| Element | First ionization potential (eV) |
|---|---|
| selenium | 9.75 |
| helium | 24.59 |